Within PBEsol, rhombohedral ZnGeN2 (space group R-3m, No. 166) ((0001)-plane biaxial strain: +2.4%) is found to have a cell volume per atom of 9.8 A^3/atom. As measured, unstrained ZnGeN2 (Pna21) has a volume of 11.40 Å³/atom (diffraction).

Mn2Ge (space group P-62m) was studied in r²SCAN, where its cell volume per atom equals 14.1 A^3/atom.

Within revPBE, tetragonal perovskite TiPbO3 (-1.5% uniaxial strain parallel to [110]) is found to have a cell volume per atom of 14.6 A^3/atom. Measurements on unstrained TiPbO3 (P4mm) find a volume of 12.68 Å³/atom (298 K, diffraction).

Within r²SCAN+rVV10, rhombohedral ScNaS2 (space group R3m, No. 160) is found to have a cell volume per atom of 20.2 A^3/atom.